Task: estimate the r2SCAN result for zinc oxide.
Answer: zz component of the Zn electric-field-gradient tensor in its principal axis system 0.50 ×10²¹ V/m², zinc electric field gradient (EFG) asymmetry parameter 0.00, modulus of the zinc nuclear quadrupole coupling e²Qq/h 1.48 MHz, highest-frequency Zn NQR line 0.445 MHz, zz component of the O electric-field-gradient tensor in its principal axis system -0.154 ×10²¹ V/m² and oxygen electric field gradient (EFG) asymmetry parameter 0.00
Experimentally, it has a quadrupole coupling of 2.406 MHz (for Zn, for ⁶⁷Zn, at 296 K, by nuclear magnetic resonance, on a single crystal).

Task: estimate the r2SCAN+rVV10 result for K2BaCeBr8 (space group Pmmm).
Answer: energy above the convex hull 77 meV/atom, atomisation energy per atom 3.68 eV/atom and calculated density 3.98 g/cm^3

Task: estimate the r2SCAN result for Sr₂CaAu₄Zn₃ (space group P4̄m2).
Answer: ρ × λ (worst axis) 24.3 ×10⁻¹⁶ Ω m²

Q: What does HSE06 give for CsTlCo₂Br₈ (space group P1̄)?
A: The calculated bandgap energy is 1.7 eV.